DFT results

We ran PBEsol+DMFT on CoLaGe3 [I4mm] and found that its Sommerfeld coefficient is 4.980 mJ/(mol K²). Experimentally, it has a Sommerfeld coefficient of 4.4 mJ/(mol K²).

We ran PBEsol+DMFT on MoIr3 [P63/mmc] and found that its Sommerfeld coefficient is 6.244 mJ/(mol K²).

We ran PBEsol+DMFT on SnMoS2Se2 [P-6m2] and found that its Sommerfeld coefficient is 4.686 mJ/(mol K²).

When NiYAs [P63mc] (in the YPdAs lattice) is calculated with PBEsol+DMFT, the Sommerfeld coefficient is 1.683 mJ/(mol K²).

When Cr2Al [P-3m1] is calculated with PBEsol+DMFT, the Sommerfeld coefficient is 6.306 mJ/(mol K²).

When a FeBaP(100) slab [P4/nmm] (9.5 Å thick film) is calculated with PBEsol+DMFT, the Sommerfeld coefficient is 11.544 mJ/(mol K²).

When V2Ta2N3 [Fmmm] is calculated with PBEsol+DMFT, the Sommerfeld coefficient is 13.951 mJ/(mol K²).

When TiNb2HfO8 [Imm2] is calculated with PBEsol+DMFT, the Sommerfeld coefficient is 50.62 mJ/(mol K²).